First-principles data

TlBO2 (R-3); r2SCAN+rVV10; mean atomic volume 16 Å³ per atom [lab value: TlBO2 (P41): volume 15.91 Å³/atom (diffraction)]
La2Ni2Al (Cmmm); r²SCAN; mean atomic volume 22 Å³ per atom
CrRu3B8 (P-6m2); GGA-PBEsol; mean atomic volume 9 Å³ per atom
ZrRhAgSn (F-43m); MS1; mean atomic volume 18 Å³ per atom
Ba3Zn3In2 (Cmcm); r²SCAN; mean atomic volume 31 Å³ per atom
CrFeSiGe (P4/mmm), 2 + 2 superlattice; GGA-PBEsol; mean atomic volume 12 Å³ per atom
Si7C (P-4m2), +1% biaxial strain in the (001) plane; GGA-PBEsol; mean atomic volume 17 Å³ per atom
PtS (P42/m), -0.75% (001) biaxial strain; GGA-PBEsol; mean atomic volume 17 Å³ per atom [lab value: unstrained PtS (P42/mmc): volume 18.36 Å³/atom (diffraction)]
Zr3TaC2N2 (R-3m), +3% (0001) biaxial strain; r2SCAN+D3(BJ)-ATM; mean atomic volume 12 Å³ per atom
Ti2NiB3 (P-3m1); r²SCAN; mean atomic volume 10 Å³ per atom
MgCd2Se3 (P-3m1); DFT-LDA; mean atomic volume 21 Å³ per atom
Ti2WRh (P4/mmm); PET-OMat-S (machine-learned potential); mean atomic volume 15 Å³ per atom
V2Co2Zn (P4/mbm); r²SCAN; mean atomic volume 12 Å³ per atom
LuSc3S4F4 (I4mm), +2.25% biaxial strain in the (110) plane; HSE; mean atomic volume 14 Å³ per atom
Ba6CuAu (P-31c); r²SCAN; mean atomic volume 53 Å³ per atom
Au4SnP10 (R3m); r²SCAN; mean atomic volume 20 Å³ per atom
Ta6Mn4CoPd (I4/mmm); PET-OMat-S (machine-learned potential); mean atomic volume 15 Å³ per atom
chalcopyrite LiInS2 (I-42d); HSE; mean atomic volume 23 Å³ per atom [lab value: LiInS2 (Pna21): volume 22.43 Å³/atom (diffraction)]
Y3Ru2Al (P4/mmm); DFT-LDA; mean atomic volume 20 Å³ per atom
HfSnS4 (P-3m1); r2SCAN+rVV10; mean atomic volume 23 Å³ per atom
Cr2GeO5 (C2/c); r2SCAN+U; mean atomic volume 10 Å³ per atom
Ir5Ni3 (I-4m2), -0.8% biaxial strain in the (001) plane; CHGNet 0.3.0 (machine-learned potential); mean atomic volume 13 Å³ per atom
AlB4N5 (I-4), +1.5% (001) biaxial strain; GFN1-xTB (tight binding); mean atomic volume 7 Å³ per atom
Nb3Au2 (I4/mmm); r²SCAN; mean atomic volume 18 Å³ per atom [lab value: volume 17.34 Å³/atom (diffraction)]
Mo3As (Pm-3n); r2SCAN+SOC; mean atomic volume 15 Å³ per atom
CsCu2Cl3 (Cmcm); r2SCAN+rVV10; mean atomic volume 24 Å³ per atom [lab value: volume 26.35 Å³/atom (diffraction)]
Mg29Zn8Sc2O40 (Pmm2); r²SCAN; mean atomic volume 10 Å³ per atom
W5Si3 (I4/mcm), at 3 GPa; r²SCAN; mean atomic volume 14 Å³ per atom
Sr3VSb3 (C2/m); r²SCAN; mean atomic volume 36 Å³ per atom
RbIn (R-3m); r2SCAN+rVV10; mean atomic volume 52 Å³ per atom
SmCH (C2/m); r²SCAN; mean atomic volume 14 Å³ per atom
ScRhCuSi (F-43m); optB88-vdW; mean atomic volume 15 Å³ per atom